{"formula": "PtRh2Hf", "sg": "#123", "xc": "MACE-MPA-0 (machine-learned potential)", "lowest optical phonon at the zone centre (negative if imaginary) [cm⁻¹]": 108.3}
{"formula": "Sc4S3O3", "sg": "C2", "case": "on the lattice of Ti4S3O3", "xc": "PBEsol", "lowest optical phonon at the zone centre (negative if imaginary) [cm⁻¹]": -68.85}
{"formula": "Zn2BeTe3", "sg": "#156", "case": "at 0.5 gigapascals", "xc": "LDA+U", "lowest optical phonon at the zone centre (negative if imaginary) [cm⁻¹]": 40.03}
{"formula": "PbGa4", "sg": "#87", "case": "in the unit cell of Al4Pb", "xc": "PBEsol", "lowest optical phonon at the zone centre (negative if imaginary) [cm⁻¹]": 55.78}
{"formula": "ZrP2O6F2", "sg": "P-3m1", "xc": "HSE06+D3", "lowest optical phonon at the zone centre (negative if imaginary) [cm⁻¹]": 51.10}
{"formula": "Rb2TiCl4Br2", "sg": "I4/mmm", "xc": "r2SCAN", "lowest optical phonon at the zone centre (negative if imaginary) [cm⁻¹]": 24.06}
{"formula": "Bi2GeS", "sg": "#122", "xc": "r2SCAN", "lowest optical phonon at the zone centre (negative if imaginary) [cm⁻¹]": -93.77}
{"formula": "kesterite ZnCu2GeS4", "sg": "#82", "case": "-3% (110) biaxial strain", "xc": "r2SCAN", "lowest optical phonon at the zone centre (negative if imaginary) [cm⁻¹]": 72.38}
{"formula": "Na2PtS2", "sg": "Cmc21", "xc": "PBEsol", "lowest optical phonon at the zone centre (negative if imaginary) [cm⁻¹]": 26.80, "mean electronic relative permittivity": 6.486, "long-wavelength refractive index (mean over directions)": 2.547}
{"formula": "Cu5Nb", "sg": "#65", "xc": "MACE-MPA-0 (machine-learned potential)", "lowest optical phonon at the zone centre (negative if imaginary) [cm⁻¹]": -60.54}
{"formula": "PbSnSr6NF", "sg": "#216", "case": "in the unit cell of Ca6SnPbNF", "xc": "SevenNet-0 (machine-learned potential)", "lowest optical phonon at the zone centre (negative if imaginary) [cm⁻¹]": 50.67}
{"formula": "W3Ge5As", "sg": "#5", "case": "in the unit cell of Ta3Ge5As", "xc": "PET-MAD-S 1.6 (machine-learned potential)", "lowest optical phonon at the zone centre (negative if imaginary) [cm⁻¹]": 44.53}
{"formula": "Ga5NP4", "sg": "#160", "xc": "GFN1-xTB (tight binding)", "lowest optical phonon at the zone centre (negative if imaginary) [cm⁻¹]": 49.80}
{"formula": "Pb3Ga2O6", "sg": "I4/mmm", "xc": "SevenNet-0 (machine-learned potential)", "lowest optical phonon at the zone centre (negative if imaginary) [cm⁻¹]": -99.79}
{"formula": "BeMgSn2P4", "sg": "I-42m", "xc": "rVV10", "lowest optical phonon at the zone centre (negative if imaginary) [cm⁻¹]": 90.37}
{"formula": "AlTa3C2 MAX phase", "case": "+1.5% uniaxial strain parallel to [1-100]", "xc": "PBEsol", "lowest optical phonon at the zone centre (negative if imaginary) [cm⁻¹]": 49.59}
{"formula": "BaGe2Br6", "sg": "#12", "xc": "r2SCAN+rVV10", "remark": "doubtful", "lowest optical phonon at the zone centre (negative if imaginary) [cm⁻¹]": -72.31}
{"formula": "NiFeCo2Zr8", "sg": "#89", "xc": "PET-OMat-S (machine-learned potential)", "lowest optical phonon at the zone centre (negative if imaginary) [cm⁻¹]": 78.80}
{"formula": "WSi3C4", "sg": "#38", "xc": "GFN1-xTB (tight binding)", "lowest optical phonon at the zone centre (negative if imaginary) [cm⁻¹]": 116.0}
{"formula": "Na6K3As2P", "sg": "#71", "case": "(010)-plane biaxial strain: +3%, cell clamped out of plane", "xc": "PBEsol", "lowest optical phonon at the zone centre (negative if imaginary) [cm⁻¹]": 30.54}
{"formula": "TlBaO6I", "sg": "#149", "xc": "PBEsol", "lowest optical phonon at the zone centre (negative if imaginary) [cm⁻¹]": 61.47, "mean electronic relative permittivity": 3.866, "long-wavelength refractive index (mean over directions)": 1.966}
{"formula": "Zn2MgSe3", "sg": "#115", "measured": "Zn2MgSe3 (alloy, P63mc): thermal conductivity 2.287 W/(m K) (295 K, photopyroelectric calorimetry)", "xc": "PBEsol", "lowest optical phonon at the zone centre (negative if imaginary) [cm⁻¹]": 41.50, "mean electronic relative permittivity": 6.390, "mean lattice thermal conductivity at 300 K [W/(m K)]": 10.94, "lattice thermal conductivity across the c axis at 300 K [W/(m K)]": 12.36, "lattice thermal conductivity along the c axis at 300 K [W/(m K)]": 8.085, "mean lattice thermal conductivity at 300 K with a single isotope of each element [W/(m K)]": 11.39}
{"formula": "SiP", "sg": "#12", "xc": "r2SCAN+D3(BJ)", "lowest optical phonon at the zone centre (negative if imaginary) [cm⁻¹]": 98.55}
{"formula": "AlSiCN", "sg": "#156", "xc": "PBEsol", "lowest optical phonon at the zone centre (negative if imaginary) [cm⁻¹]": 242.2, "mean lattice thermal conductivity at 300 K [W/(m K)]": 288.4, "lattice thermal conductivity across the c axis at 300 K [W/(m K)]": 321.1, "lattice thermal conductivity along the c axis at 300 K [W/(m K)]": 222.9, "mean lattice thermal conductivity at 300 K with a single isotope of each element [W/(m K)]": 297.4}
{"formula": "VAlGe", "sg": "#129", "xc": "SevenNet-l3i5 (machine-learned potential)", "lowest optical phonon at the zone centre (negative if imaginary) [cm⁻¹]": 97.84}
{"formula": "ZnPt2Mo", "sg": "#123", "case": "in the unit cell of MoRh2Zn", "xc": "r2SCAN", "lowest optical phonon at the zone centre (negative if imaginary) [cm⁻¹]": 109.8}
{"formula": "Zr4PtZn", "sg": "Cmmm", "xc": "PBEsol", "lowest optical phonon at the zone centre (negative if imaginary) [cm⁻¹]": 30.73}
{"formula": "ordered SnS0.25Se0.5Te0.25", "sg": "#65", "case": "in the unit cell of Pb4SSe2Te", "xc": "PBEsol", "lowest optical phonon at the zone centre (negative if imaginary) [cm⁻¹]": -61.98}
{"formula": "ZnIrLa", "sg": "#187", "case": "+1.6% uniaxial strain parallel to [1-100]", "xc": "rev-vdW-DF2", "lowest optical phonon at the zone centre (negative if imaginary) [cm⁻¹]": 64.51}
{"formula": "Nb5Pt", "sg": "Cmmm", "xc": "PBEsol", "lowest optical phonon at the zone centre (negative if imaginary) [cm⁻¹]": 95.53}
{"formula": "AlGa4TlP6", "sg": "#156", "xc": "r2SCAN", "lowest optical phonon at the zone centre (negative if imaginary) [cm⁻¹]": 35.17}
{"formula": "TaO2", "sg": "#164", "xc": "LDA", "lowest optical phonon at the zone centre (negative if imaginary) [cm⁻¹]": 337.7}